Calculated properties

r²SCAN gives Cs2SnGe3O9 in P63/m a mean atomic volume of 16.2 Å³/atom. In the lab, it shows a volume of 16.06 Å³/atom (diffraction).
r²SCAN gives Nd6N3S4Cl in Pnma a mean atomic volume of 22.5 Å³/atom.
r²SCAN gives Sr3Mg2Zn2 in Pbcm a mean atomic volume of 31.5 Å³/atom.
r2SCAN+U predicts that BaPbFeNbO6 in Aem2 has a mean atomic volume of 13.2 Å³/atom.
r²SCAN predicts that ScCd3AlO6 in R3m (at a pressure of 12 GPa) has a mean atomic volume of 12.4 Å³/atom.
MACE-MPA-0+D3(BJ) (machine-learned potential) predicts that CClF3 in Cmc21 (at a pressure of 1 GPa) (remark: doubtful: it relaxed to a cell whose proportions differ from the given one's by over 8%) has a mean atomic volume of 15.3 Å³/atom.
r2SCAN+rVV10 predicts that SrLaAgTe2Se in Cmcm has a mean atomic volume of 30.4 Å³/atom.
MS1 predicts that UPd2Si2 in I4/mmm ((001) in-plane biaxial strain of +3.6%) (remark: doubtful: the cells may be in different spin or electronic states, so their differences needn't come from the stated change) has a mean atomic volume of 16.8 Å³/atom. Experiment gives unstrained UPd2Si2 (I4/mmm) a volume of 17.67 Å³/atom (diffraction).
r2SCAN+rVV10 predicts that NaCuI2Br6 in P-1 has a mean atomic volume of 31.1 Å³/atom.
LDA predicts that CoNiP in P4/nmm has a mean atomic volume of 10.5 Å³/atom.
r²SCAN predicts that Y8S11 in Cmcm has a mean atomic volume of 22.9 Å³/atom.
r²SCAN gives Hf3Ru2Ir in P4/mmm a mean atomic volume of 17.0 Å³/atom.